| crystal | space group | case | lab value | method | remark | result |
|---|---|---|---|---|---|---|
| ZnO(0001) contacted by AuAl<sub>2</sub> | - | - | - | r²SCAN with HSE06 band edges | this method failed its lab check | n-type SBH -1.01 eV; p-type SBH 3.51 eV |
| amorphous Fe<sub>7</sub>B<sub>3</sub> | - | - | - | r2SCAN meta-GGA | a learned potential made the glass | ρ 7.15 g/cm³ |
| Co<sub>6</sub>TaTi<sub>5</sub> | Immm | - | - | r2SCAN meta-GGA | - | ⟨q<sub>Bader</sub>⟩(Ti) 1.33 e; ⟨q<sub>Bader</sub>⟩(Ta) 0.77 e; ⟨q<sub>Bader</sub>⟩(Co) -1.24 e |
| HfLa<sub>2</sub>P<sub>4</sub>Y | P2/m | - | - | r2SCAN meta-GGA | - | C<sub>abs</sub>/V of a small sphere in water (400–700 nm) 11 μm²/μm³; C<sub>abs</sub>/V of a small sphere in water (700–1350 nm) 7.8 μm²/μm³ |
| CaO(100)/GaSb(110) | - | - | - | r²SCAN+rVV10 with HSE06 band edges | - | barrier height for holes going from CaO to GaSb -2.96 eV; barrier height for electrons going from GaSb to CaO 1.74 eV |
| amorphous HfO<sub>2</sub> | - | Ag interstitial (Ag<sub>i</sub>), mean across sites | - | HSE06 hybrid DFT | this method failed its lab check; a learned potential made the glass | (0/-1) CTL above the VBM 4.01 eV; (0/-1) CTL below the CBM 1.60 eV; (+1/-1) CTL above the VBM 4.24 eV; (+1/-1) CTL below the CBM 1.38 eV |
| OsPa<sub>2</sub>Si<sub>2</sub> | Immm | - | - | r2SCAN meta-GGA | - | L* 80; color coordinate a* 1; b* value 5; colour coordinate C* (CIELAB) 5 |
| LaLi<sub>2</sub>O<sub>7</sub>Ta<sub>2</sub> | I4/mmm | - | - | r2SCAN meta-GGA | - | E<sub>f</sub> -3.0 eV/atom |
| tetragonal FLaO | - | La self-interstitial (La<sub>i</sub>) | - | r²SCAN with HSE06 band edges | further charges may be stable | (+3/+2) CTL above the VBM 3.51 eV; (+3/+2) CTL below the CBM 2.86 eV |
| KO<sub>3</sub>Sb | Pm-3m | - | - | r2SCAN meta-GGA | - | E<sub>f</sub> -1.7 eV/atom |
| CdIrSr<sub>2</sub> | Cm | - | - | DFT (PBEsol) | - | frequency of the lowest Γ-point optical mode (negative values denote imaginary frequencies) 78.81 cm-1 |
| B<sub>2</sub>S<sub>4</sub>Sr | Cccm | temp. 300 K | - | r2SCAN meta-GGA | - | lattice thermal conductivity κ<sub>L</sub> of an individual 100 nm crystallite along the a axis 14 W m-1 K-1; b-axis lattice thermal conductivity of a single 100 nm grain 2.7 W m-1 K-1; phonon thermal conductivity in the c direction inside one 100 nm grain 2.3 W m-1 K-1 |
| AsBa<sub>4</sub> | Cm | - | - | r²SCAN+rVV10 | - | Ba–As nearest-neighbor distance 3.35 Å |
| K<sub>7</sub>(P<sub>6</sub>O<sub>18</sub>)(NO<sub>3</sub>)·H<sub>2</sub>O | P1 | - | - | r²SCAN shifted to the HSE06 gap | - | direct absorption onset at α = 1 μm⁻¹ 6.38 eV; theoretical onset–gap separation (E<sub>onset</sub> − E<sub>gap</sub>) 0.56 eV; direct absorption onset at α = 10 μm⁻¹ 7.07 eV; α<sub>direct</sub> at λ = 589 nm 0.00 per μm; theoretical maximum power conversion efficiency of a 0.5 μm thick solar cell from direct absorption 0.0 % |
| As<sub>2</sub>O<sub>7</sub>Zr | P2<sub>1</sub>/c | - | - | r2SCAN meta-GGA | - | elastic constant C<sub>44</sub> 35.1 GPa; elastic constant C<sub>55</sub> 23.5 GPa; elastic constant C<sub>66</sub> 33.6 GPa; elastic constant C<sub>15</sub> 2.9 GPa; elastic constant C<sub>25</sub> -5.2 GPa; elastic constant C<sub>35</sub> 8.0 GPa |
| Cl<sub>4</sub>Tl<sub>2</sub>Zn | P2<sub>1</sub>/m | - | - | r²SCAN+rVV10 | - | Zn-site V<sub>zz</sub> -0.99 ×10²¹ V/m²; EFG asymmetry parameter η at the Zn site 0.53; absolute value of eQV_zz/h at the zinc nucleus 2.92 MHz; highest Zn NQR frequency 0.836 MHz |
| InNi<sub>3</sub> | I4/mmm | - | InNi3 (P63/mmc): band gap 0 eV (a metal, no gap) | AM05 | - | theoretical bandgap energy 0.0 eV |
| (110)-oriented CoPt<sub>3</sub> surface | Pmmm | 4.4 Å thick film | - | vdW-DF | - | net magnetization 0.8 μB per atom |
| TlCoMnCl6 | P1 | - | - | r²SCAN+U+rVV10 | - | electron DOS mass m<sub>de</sub> 2.5 m_e; 300 K effective density of conduction-band states N<sub>C</sub> 9.8e+19 per cm³; energy offset of the next same-spin conduction band 2.35 eV; energy of the opposite-spin conduction band minimum above the CBM 2.82 eV; hole effective mass m<sub>h</sub>* 1.1 m_e; DOS effective mass m*<sub>DOS</sub> (holes) 1.6 m_e |
| Ba3LuSb3 | C2/c | 121Sb Mössbauer spectrum | - | r²SCAN+rVV10 | - | average Mössbauer isomer shift (IS) referenced to InSb 1.22 mm/s |
| (100)-oriented RuSiY surface | P4/nmm | 18.7 Å thick film | - | PET-OMAD-S (machine-learned potential) | - | surface energy 1.7 J/m2 |
| LuN<sub>2</sub>Sc | C2/m | - | - | r2SCAN meta-GGA | - | mean atomic volume 12 Å^3/atom |
| Co3Si | P63/mmc | - | - | r2SCAN meta-GGA | - | K<sub>0</sub> 217 GPa |
| AlAs<sub>3</sub>Ga<sub>5</sub>Sb<sub>3</sub> | Cm | neutral F interstitial (F<sub>i</sub>), supercell of 36 atoms | - | HSE06 hybrid DFT | - | theoretical largest spacing between adjacent energy levels near the Fermi level 0.890 eV; theoretical energy of the lowest unoccupied state relative to the highest occupied state 0.000 eV |